First-principles data

Crystal; Space group; Case; Theory; Result; measured
CaH2; Fm-3m; -; PBE+D3; volume 12.6 Å³ per atom; CaH2 (Pnma): volume 11.98 Å³/atom (diffraction)
TaSiC2; P-4m2; -; SevenNet-0 (machine-learned potential); energy of formation -0.05 eV per atom; -
CH3I; Pnma; -; r²SCAN+D4; theoretical least direct gap 3.81 eV; -
WC-type NbN; P-6m2; -; PBE+rVV10L; volume 10.9 Å³ per atom; volume 10.44 Å³/atom (diffraction)
CrB-type nickel monoboride; -; -; DFT (LDA); "density of states within about 0.2 eV of the Fermi level 0.276 states/eV per atom; mean Fermi velocity 4.585 10⁵ m/s"; -
ZnHfN2; P3m1; gap: HSE06, wavelength: 589, thickness: 500; r²SCAN with independent particles and HSE06's gap; "spread of the onset of absorption between polarisations 0.48 eV; absorption coefficient at 589 nm 0.00 per μm; electronic permittivity by independent particles 6.80; Abbe number 17.2"; -
Be₂SrN₂; I4/mcm, #140; -; DFT (r2SCAN); "density 3.75 g/cm³; energy above competing phases -122 meV/atom; cohesive energy 5.02 eV/atom"; -
CuPN₂; Pna2₁, #33; -; r²SCANh; theoretical band gap 3.40 eV; -
BaTa2O6; P4/mmm; -; DFT (r2SCAN); net moment 0.00 μB per atom; -
Tc₂Zr; Fd-3m, #227; wavelength: 633, thickness: 10; DFT-PBEsol; "least plasma energy over polarisations 5.14 eV; reflectance at 633 nm 69 %; plasmonic quality −ε1/ε2 at 633 nm 0.10; lightness L* 88; redness a* -3; yellowness b* 1"; -
Sb₃B₅O₁₂; Cm, #8; -; DFT-PBE; "density 1.32 g/cm³; energy above competing phases 50 meV/atom; cohesive energy 5.78 eV/atom"; -
Pd₂BaGe₂; I4/mmm, #139; wavelength: 633, thickness: 10; PBE, from the optical spectrum; plasma energy of the free electrons 4.70 eV; -